DFT results

Within r²SCAN, TiGe<sub>2</sub>/4H-SiC (0001) is found to have an areal energy density of the interface of 1.47 J/m^2. Within r2SCAN+rVV10, TaNiTe<sub>5</sub> [Cmcm, orthorhombic] is found to have an electronic density of states at the Fermi level N(E<sub>F</sub>) of 0.27 per eV per atom. A randomly substituted solid solution of LuV<sub>0.625</sub>Ni<sub>0.375</sub>O<sub>3</sub> [Pnma, orthorhombic] was studied in r2SCAN+U, where its mean absolute spin magnetic moment within V atomic spheres equals 1.10 μB and its mean absolute spin magnetic moment within Ni atomic spheres equals 1.67 μB. Within r2SCAN+U, Li<sub>2</sub>PuMo<sub>2</sub>O<sub>10</sub> [P-1, triclinic] is found to have a valence band edge splitting ΔE<sub>v</sub> between spin channels of 0.22 eV and an energy separation between the spin-up and spin-down conduction band minima of 0.34 eV. CuNiV<sub>4</sub>O<sub>12</sub> [C2, monoclinic] was studied in r2SCAN+U, where its electron density-of-states effective mass equals 4.5 m_e, its effective DOS N<sub>c</sub> (T = 300 K) equals 2.4e+20 cm⁻³, its separation between the lowest conduction band and the next one of the same spin equals 1.15 eV, its energy offset to the CBM of the other spin channel equals 1.20 eV, its hole effective mass equals 30 m_e and its density of states effective mass of holes equals 8.5 m_e. HoSeBr [Pmmn, orthorhombic] was studied in the Hubbard-I limit (on PBEsol, with multiplets scaled to measurement), where its f-ion valence in the Hubbard-I approximation equals 3 and its energy to transfer an electron from the valence band to the f shell (Hubbard-I) equals 3.8 eV. CuMg<sub>4</sub>O<sub>5</sub> [I4/mmm, tetragonal] was studied in r²SCAN, where its magnetic transition temperature (MFA) equals 472 K, its Weiss temperature equals 472 K and its magnon energy bandwidth equals 523 meV. La<sub>2</sub>Ni<sub>3</sub>PdP<sub>4</sub> [P-4m2, tetragonal] was studied in r²SCAN, where its average QTAIM atomic volume of La equals 19.3 Å3, its average QTAIM atomic volume of Ni equals 12.2 Å3, its average QTAIM atomic volume of Pd equals 16.6 Å3 and its average QTAIM atomic volume of P equals 17.2 Å3. Within r2SCAN with HSE06 band edges, the Ag<sub>i</sub> defect in β-AgAlO<sub>2</sub> (chemical potential limit: equilibrium with host decomposition phases) is found to have a charge-state 0 formation energy (E<sub>F</sub> at the VB maximum) of 2.79 eV. a-Sn<sub>0.57</sub>Ga<sub>0.32</sub>Zn<sub>0.11</sub>O<sub>x</sub> was studied in r2SCAN+rVV10 (remark: a learned potential made the glass), where its density ρ equals 6.201 g/cm³, its E equals 125 GPa, its mean cation coordination number equals 5.45, its average bond distance equals 2.018 Å and its ΔE<sub>form</sub> equals -1.81 eV atom⁻¹. In experiments on unstrained Zn2GeO4 (R-3), the refractive index is 1.802 (at 589 nm, greatest principal value). Zn2GeO4 [I-42m] (on the lattice of Zn2SiO4) was studied in r²SCAN, where its lowest ω<sub>opt</sub>(Γ) (< 0 if imaginary) equals 140.2 1/cm, its ε<sub>∞</sub> (isotropic average) equals 3.382, its directionally averaged long-wavelength refractive index equals 1.839 and its extraordinary minus ordinary refractive index equals -0.002. Within r2SCAN + SOC, holes in Ba2Sr2P2O [I4/mmm] (remark: The undoped crystal's own electrons and holes change the coefficient by 10 μV/K or more up to 10¹⁸ per cm³ at 900 K, and the second set's often at heavier doping and lower temperature too. Those values hang on the gap, and on giving electrons and holes the same relaxation time. r2SCAN usually makes a gap too narrow. HSE06 gives these bands a gap of 1.19 eV) is found to have a thermoelectric power (TEP) at 300 K with doping of 1e+18 per cubic centimetre of 424 μV K⁻¹, a thermoelectric power (TEP) at 300 K with doping of 1e+19 per cubic centimetre of 239 μV K⁻¹, a thermoelectric power (TEP) at 300 K with doping of 1e+20 per cubic centimetre of 111 μV K⁻¹ and a thermoelectric power (TEP) at 300 K with doping of 1e+21 per cubic centimetre of 52 μV K⁻¹. K<sub>3</sub>Mn<sub>4</sub>F<sub>12</sub> [Im-3m, cubic] was studied in r2SCAN+U, where its fractional change in magnetic moment per fractional change in volume equals 0.02 and its bulk modulus −V(∂P/∂V) equals 79.7 GPa. The V<sub>F</sub> defect in La(CO<sub>3</sub>)F [P-62m, hexagonal] (Wyckoff position 1a at (0, 0, 0), chemical potentials most favourable to the defect) was studied in r2SCAN with HSE06 band edges (remark: The perfect crystal gains by a distortion that a defect or a carrier set off in another calculation, so it is probably unstable at 0 K, and these numbers are for the undistorted form; From another starting structure this defect rearranged the whole cell, so a lower form exists, its energies are upper limits, and its levels may be wrong), where its defect formation energy E^f for a mid-gap Fermi level equals 0.83 eV. Within r2SCAN+rVV10, InTe5 [Cm] is found to have an interband part of Im ε(ω) at a photon energy of 0.5 eV of 40, an interband part of Im ε(ω) at a photon energy of 0.75 eV of 36, an interband part of Im ε(ω) at a photon energy of 1 eV of 73, an interband part of Im ε(ω) at a photon energy of 1.25 eV of 67, an interband part of Im ε(ω) at a photon energy of 1.5 eV of 47 and an interband part of Im ε(ω) at a photon energy of 2 eV of 26. Li<sub>2</sub>CaPaF<sub>8</sub> [I-4, tetragonal] was studied in r²SCAN, where its calculated band-gap energy equals 1.02 eV. NbW<sub>4</sub>Si<sub>10</sub> [I4/mmm, tetragonal] was studied in r²SCAN (remark: metallic, and in good metals electrons carry most of the heat), where its bulk/shear modulus ratio equals 1.17, its longitudinal sound velocity equals 7.28 km s⁻¹, its transverse sound velocity equals 4.60 km s⁻¹, its average speed of sound equals 5.06 km s⁻¹, its Debye temperature T<sub>D</sub> equals 631 K and its amorphous limit of the lattice thermal conductivity equals 1.6 W/(m·K). PbCd(BO3)2 [R-3] was studied in HSE, where its calculated band-gap energy equals 2.81 eV. Electrons in KCaBe2(BO3)2F [P-31c] was studied in HSE06 + SOC, where its highest power factor normalised by the relaxation time at 300 K equals 3.2 ×10¹⁰ W/(m K² s). Within r2SCAN+rVV10 shifted to the HSE06 gap, Gd2O2ICl [P4mm] is found to have a RI at 589 nm (polarization ⊥ c) of 2.13 and a refractive index along the c axis at 589 nm of 2.06. CsGeSbI<sub>6</sub> [P312, trigonal] was studied in TASK, where its calculated smallest valence-to-conduction band gap at the same k-point equals 3.158 eV. Within r2SCAN+U, La<sub>2</sub>CuRhO<sub>6</sub> [P-1, triclinic] is found to have a La 5d orbital occupancy per atom of 1.1, a centroid of the occupied La 5d PDOS (E<sub>F</sub> = 0) of -3.72 eV, a La 4f orbital occupancy per atom of 0.2, a centroid of the occupied La 4f PDOS (E<sub>F</sub> = 0) of -2.65 eV, a Cu 3d orbital occupancy per atom of 9.2 and a centroid of the occupied Cu 3d PDOS (E<sub>F</sub> = 0) of -4.09 eV. Within r²SCAN, NiZrS<sub>2</sub> [Pnma, orthorhombic] is found to have a modulus of the zirconium nuclear quadrupole coupling e²Qq/h of 6.17 MHz and a position of the highest-frequency peak in the zirconium NQR spectrum of 1.72 MHz. Holes in Sr3V2O8 [R-3m] was studied in r2SCAN + SOC, where its thermoelectric power (TEP) at 600 K with doping of 1e+18 per cubic centimetre equals 827 μV K⁻¹, its thermoelectric power (TEP) at 600 K with doping of 1e+19 per cubic centimetre equals 629 μV K⁻¹, its thermoelectric power (TEP) at 600 K with doping of 1e+20 per cubic centimetre equals 430 μV K⁻¹ and its thermoelectric power (TEP) at 600 K with doping of 1e+21 per cubic centimetre equals 232 μV K⁻¹.